With optB88-vdW, we obtain for TaPd2 [Immm] a calculated band gap of 0.00 eV. With r²SCAN+rVV10, we obtain for NdPt₃BeB [No. 187] a density of 14.06 g/cm³ and a states at Fermi level of 0.336 per eV per atom. With WC, we obtain for ZnO (zinc oxide) a volume of 11.9 Å³ per atom. In the lab, ZnO (P63mc) shows a volume of 11.90 Å³/atom (293 K, diffraction). With r²SCAN, we obtain for Ti₂CO [No. 166] (in the Ti₂CN lattice) a density of states within about 0.2 eV of the Fermi level of 0.397 states/eV per atom, a mean Fermi velocity of 4.913 10⁵ m/s, a Drude plasma energy (mean over directions) of 5.825 eV, a Drude plasma energy (in the basal plane) of 6.676 eV, a Drude plasma energy (along c) of 3.558 eV and a resistivity times mean free path, ρλ (mean over directions) of 8.876 10⁻¹⁶ Ω m².